r²SCAN predicts that Bi1 P31 Si8 Sn8 Zn16 [P1, triclinic] has a magnetic moment of 0.0 μB per atom.
r2SCAN+rVV10 gives Pb2InGaTe5 (lead indium gallium telluride) [Cmc21, orthorhombic] a magnetic moment of 0.0 μB per atom.
r2SCAN+U+rVV10 gives VHI4 [C2/c] a magnetic moment of 0.3 μB per atom.
r²SCAN gives MgZrTi3S8 (magnesium zirconium titanium sulfide) [R-3m, rhombohedral] a magnetic moment of 0.0 μB per atom.
r2SCAN+U predicts that KPbPu2Cl8 [P2/m] has a magnetic moment of 0.9 μB per atom.
r²SCAN predicts that a (010)-cut slab of intermetallic Ti4In (t_film ≈ 8 Å, surface ∥ parent {001}_tet, Sn replacing the outermost In) has a magnetic moment of 0.5 μB per atom.
r²SCAN gives ZrMnP [Pnma] a magnetic moment of 0.7 μB per atom. In the lab, ZrMnP (Pnma) shows a net moment of 0.633 μB/atom (at 50 K, by magnetometry, on a single crystal).
r2SCAN+U predicts that Ba2 Cu2 Eu2 O11 Ti2 [P4/mmm, tetragonal] has a magnetic moment of 0.0 μB per atom.
TM gives V5Au7 [C2/m] (remark: doubtful) a magnetic moment of 0.2 μB per atom.
r²SCAN predicts that B2 Ru5 Si1 V2 [P4/mbm, tetragonal] has a magnetic moment of 0.1 μB per atom.
r2SCAN+rVV10 predicts that NbCoSe2 (niobium cobalt selenide) [P-4m2, tetragonal] (under biaxial strain of +3.6% in the (001) plane, other dimensions fixed) has a magnetic moment of 0.1 μB per atom.
r2SCAN+rVV10 gives Cd1 Mg1 Sb2 Sr2 Te1 [R3m, rhombohedral] a magnetic moment of 0.0 μB per atom.
r²SCAN gives magnetoplumbite-type SrGa6Al6O19 a magnetic moment of 0.0 μB per atom.
r²SCAN gives CaAuAs (calcium gold arsenide) [P63/mmc, hexagonal] a magnetic moment of 0.0 μB per atom.
r2SCAN+U predicts that KPu2Cl7 (potassium plutonium chloride) [Cmmm, orthorhombic] has a magnetic moment of 0.0 μB per atom.
HSE gives Zn3Al2As4 (zinc aluminum arsenide) [I-42m, tetragonal] a magnetic moment of 0.0 μB per atom.
r2SCAN+rVV10 predicts that KDyZnSe3 [Cmcm] (remark: 4f moments left out) has a magnetic moment of 0.0 μB per atom.
r2SCAN+D4 predicts that pilsenite (Bi4Te3) [R-3m, rhombohedral] has a magnetic moment of 0.0 μB per atom.
DFT-LDA gives VZr2S3Se3 [P3m1] a magnetic moment of 0.1 μB per atom.
r²SCAN gives Y2Co6Al3B [P-6m2] (on the lattice of Y2Ir6Al3B) a magnetic moment of 0.6 μB per atom.
r²SCAN gives thiospinel CoRh2S4 [Fd-3m, cubic] a magnetic moment of 0.0 μB per atom.
r²SCAN predicts that KNaMo2O6 (potassium sodium molybdenum oxide) [P4/mmm, tetragonal] has a magnetic moment of 0.0 μB per atom.
r²SCAN gives Eu1 Li1 O12 P4 [C2/c, monoclinic] a magnetic moment of 0.3 μB per atom.
r²SCAN gives La2MgMnSe5 (lanthanum magnesium manganese selenide) [Cmc21, orthorhombic] a magnetic moment of 0.0 μB per atom.
OFR2 predicts that Cu2AgNi3O6 (copper silver nickel oxide) [C2/m, monoclinic] has a magnetic moment of 0.2 μB per atom.
r²SCAN gives Ba2PdNiSb2 [P-6m2] a magnetic moment of 0.1 μB per atom.
r²SCAN predicts that Heusler NbCo2Al [Fm-3m] (+1.5% shear strain between [001] and [110]) has a magnetic moment of 0.5 μB per atom. In experiments on unstrained NbCo2Al (Fm-3m), the saturation moment per atom is 0.338 μB (at 4.2 or 5 K).
r2SCAN+U gives tavorite-type LiV(PO4)F a magnetic moment of 0.2 μB per atom.
r²SCAN predicts that intermetallic RuPt4 [R-3m, rhombohedral] has a magnetic moment of 0.0 μB per atom.
GGA-PBEsol gives KMnSe2 (potassium manganese selenide) [I-4m2, tetragonal] a magnetic moment of 1.0 μB per atom.
r2SCAN+U predicts that F2 Mg1 Mn2 O8 P2 [P-1, triclinic] has a magnetic moment of 0.0 μB per atom.
HSE gives NiTa2O6 (nickel tantalum oxide) [C2/m, monoclinic] a magnetic moment of 0.2 μB per atom.